Experiment gives AlP (F-43m) a bulk modulus of 95 GPa. zinc-blende aluminum phosphide was studied in DFT-PBE, where its bulk modulus B_0 equals 83 GPa.
Within PET-OMAD-S (machine-learned potential), AlIn3P4 (P-43m) is found to have a bulk modulus B_0 of 69 GPa.
YPd₂Cd (Fm-3m) was studied in DFT-r2SCAN, where its bulk modulus B_0 equals 108 GPa.
Within DFT-PBEsol, NaAlSi (P4/nmm) (at p = 6 GPa) is found to have a bulk modulus B_0 of 68 GPa.
As measured, HfN (Fm-3m) has a bulk modulus of 306 GPa (rock salt). rock-salt hafnium nitride (Fm-3m) was studied in DFT-r2SCAN, where its bulk modulus B_0 equals 284 GPa.
Sc₂InGa₂N₅ (Cm) was studied in PET-OMAD-S+D3(BJ) (machine-learned potential), where its bulk modulus B_0 equals 196 GPa.
PdAuCu₆ (Fm-3m) was studied in PET-OMAD-S (machine-learned potential), where its bulk modulus B_0 equals 164 GPa.
Within DFT-PBE, Hg₄Te₃S (P-43m) is found to have a bulk modulus B_0 of 38 GPa.
Within PET-OMAD-S (machine-learned potential), HgMgS₂ (R3m) is found to have a bulk modulus B_0 of 57 GPa.
Within PET-OMat-S (machine-learned potential), NbZrTi2N4 (P4/mmm) is found to have a bulk modulus B_0 of 262 GPa.
LuTi₃N₄ (Pm-3m) was studied in PET-OMAD-S (machine-learned potential), where its bulk modulus B_0 equals 240 GPa.
Within DFT-r2SCAN, CeCo2Si2 (I4/mmm) is found to have a bulk modulus B_0 of 129 GPa.
As measured, NbV (alloy, Im-3m) has a bulk modulus of 153.8 GPa (from elastic constants measured by in-situ neutron diffraction). NbV (Pm-3m) was studied in PET-OMAD-S (machine-learned potential), where its bulk modulus B_0 equals 151 GPa.
Within DFT-r2SCAN, HfRuN (P3m1) is found to have a bulk modulus B_0 of 216 GPa.
HfNbB₄ (Pmmm) was studied in PET-OMAD-S (machine-learned potential), where its bulk modulus B_0 equals 248 GPa.
In the lab, BAs (F-43m) shows a bulk modulus of 148 GPa (cubic). cubic BAs (F-43m) was studied in DFT-PBE, where its bulk modulus B_0 equals 132 GPa.